compound  symmetry  system  theory  result  experiment
Y2HfN3  P-3m1  Sn substituting for Hf, 1 in 4  PBEsol  substitutional energy 5.59 eV  -
Re2Ru3Os2Ir5  Pm  -  r2SCAN  shear modulus of elasticity 223 GPa; Young's modulus (Y) 561 GPa  -
Y2Cu  Pnma  -  r2SCAN  λ_dip (reflectance) 410 nm; reflectivity at the dip wavelength 40 %  -
Ni2ScSbO6  R3  -  r2SCAN+U  Curie point 42 K; MFA critical temperature Tc 60 K; TCW -63 K; bandwidth of the spin-wave dispersion 16 meV  Curie-Weiss temperature -120 K (from the magnetic susceptibility, on a powder)
YTaB4  P6/mmm  -  r2SCAN  unscreened plasma energy of the conduction electrons 4.63 eV; minimum principal-axis bare plasma energy ħω_p,min 3.68 eV; position of the lowest plasmon resonance 20.58 eV; solar absorptance at zero transmittance 45 %; visible light transmission (VLT) through a 10 nm film 23 %; width of the energy range where the principal components of Re ε differ in sign 0.00 eV  -
Ag3OsCl8  C222  recoil-free γ-ray resonance absorption by osmium-189  r2SCAN+rVV10  Os IS (vs. 189Ir source) 0.73 mm/s  -
Al5N2P2As  R3m  [1-100] axis strained uniaxially by -1%  r2SCAN+rVV10  DOS near EF (about ±0.2 eV) 0.033 states/eV per atom; strain energy per atom 0.660 meV/atom; uniaxial stress σ (positive in tension) -1.305 GPa  -
LiCaYBr6  P-31c  missing bromine atom (v_Br)  r2SCAN+rVV10 with HSE06 band edges  E(+/0) - E_VBM 4.05 eV; E_CBM - E(+/0) 1.17 eV; E(0/-) - E_VBM 4.79 eV; E_CBM - E(0/-) 0.42 eV  -
Na2LiAlAs2  Cmce  -  r2SCAN  size of the Al NMR quadrupolar coupling CQ 0.602 MHz; highest NQR transition frequency for Al 0.178 MHz  -
Hf3Si2  P4/mbm  -  r2SCAN  average on-site force constant of Hf 187 N/m; average on-site force constant of Si 180 N/m  -
BaCu2S2  Pnma  S 2p core level, reference: 2H-TaS2, in space group 194  r2SCAN  core-level-to-VBM binding energy difference 161.95 eV; ΔBE 1.14 eV; initial-state component of the XPS chemical shift 0.69 eV; screening contribution to ΔEB 0.45 eV  -
Hg2Cd2ZnTe5  I-4m2  -  AMSET without the carriers' screening of phonons (r2SCAN's bands fitted to HSE06's, with spin-orbit coupling)  ratio of POP to total scattering rate for electrons in the pristine crystal at T = 600 K 97 %; n-type power factor anisotropy at 600 K (AMSET, best-axis peak over worst-axis value at the same doping) 1.1; (S²σ)_max along the best-performing axis (n-type, T = 600 K, AMSET) 4.3 μW/(cm K²); electrical conductivity σ calculated with AMSET for 10¹⁹ cm⁻³ electron doping at 600 K 423 S/cm; AMSET carrier mobility at an n-type doping level of 10¹⁹ cm⁻³ and T = 600 K 264 cm² V⁻¹ s⁻¹  -